| Crystal | Space group | Case | Method | Remark | Computed band gap E_g [eV] | measured |
|---|---|---|---|---|---|---|
| AlMoTiW | #216 | - | DFT (LDA) | - | 0.00 | - |
| ClHHg | #129 | - | hybrid DFT (HSE06) | - | 5.20 | - |
| CsLiS5Sn2 | #1 | - | hybrid DFT (HSE06) | - | 2.49 | - |
| MgS2Zn | #115 | - | GW (G0W0@PBEsol) | - | 3.91 | - |
| hcp scandium | - | under 3 GPa | DFT (PBEsol) | - | 0.00 | Sc (P63/mmc) at ambient pressure: band gap = 0 eV (a metal, no gap) |
| chalcopyrite BeGeN2 | - | - | DD-r2SCANH with spin-orbit coupling | - | 5.19 | BeGeN2 (Pmc21): band gap = 4.9 eV (powder, diffuse reflectance) |
| CaFSbZn | #129 | - | DFT (r2SCAN) | - | 0.55 | - |
| SrSbF5 | Pbcm | - | hybrid DFT (HSE06) | - | 6.17 | - |
| Ba5Hf5Lu2O18 | #143 | - | hybrid DFT (HSE06) | - | 5.50 | - |
| HfSiC2 | P3m1 | - | DFT (r2SCAN) | - | 1.39 | - |
| NaRhTiO4 | Cmc21 | - | hybrid DFT (HSE06) | - | 3.06 | - |
| CaCu5-type Co5La | - | (0001) in-plane biaxial strain of +2% | vdW-DF2 | - | 0.00 | - |
| silver | - | - | r2SCAN+rVV10 | - | 0.00 | band gap = 0 eV (a metal, no gap) |
| NbNi3 | #139 | at the lattice parameters of NbGa3 | WC | - | 0.00 | - |
| V2O5 | P4/nmm | - | r2SCAN+rVV10 | - | 1.17 | V2O5 (Pmmn): band gap = 2.3 eV |
| MgO3Pb2 | #99 | - | HSE06@PBE | - | 2.66 | - |
| cuprite cuprous oxide | - | - | GW (G0W0@PBE) | - | 1.13 | band gap = 2.0 eV (bulk) |
| IrTeCl | Pnma | - | r2SCAN+D4 | - | 0.90 | - |
| hexagonal diamond silicon | - | - | DFT (LDA) | - | 0.28 | band gap = 1.2 eV (4-layer polytype, optical transmission) |
| zinc oxide | #216 | (111) in-plane biaxial strain of +3% | DFT (PBEsol) | - | 0.45 | unstrained ZnO (zinc blende, F-43m): band gap = 3.27 eV |
| fluorite CdF2 | Fm-3m | - | HSE06@PBE | - | 5.10 | band gap = 8.0 eV (approximate value) |
| CsAlF4 | I41/a | - | DFT (r2SCAN) | - | 7.90 | - |
| Al4AsP3 | #115 | at the lattice parameters of Ga4P3As | DFT (PBEsol) | - | 1.22 | - |
| As5K3O9 | #157 | - | DFT (PBEsol) | - | 2.93 | - |
| cubic germanium telluride | - | - | DFT (LDA) | doubtful: the gap is so narrow that the bands may be crossed or inverted | 0.13 | GeTe (R3m): optical gap = 0.8 eV (crystalline, approximate absorption edge, probably Burstein-shifted above the true gap) |
| bulk Janus 3R-MoSSe | - | +2% uniaxial deformation along [11-20] | HSE06@PBE | - | 1.08 | MoSSe (P3m1): band gap = 1.96 eV (film, 1 layer, 13 K, scanning tunnelling spectroscopy) |
| As2BaCa | #189 | - | hybrid DFT (HSE06) | - | 0.57 | - |
| Al2Sn | #225 | - | DFT (r2SCAN) | - | 0.00 | - |
| LiCa2Ga | Fm-3m | - | DFT (PBE) | - | 0.00 | - |
| scandium tantalate | #109 | - | DFT (r2SCAN) | - | 3.73 | - |
| lanthanum yttrium oxide | #156 | under 1.5 GPa | GW (G0W0@PBE) | - | 5.91 | - |
| AuBBaH4 | #160 | - | hybrid DFT (HSE06) | - | 2.79 | - |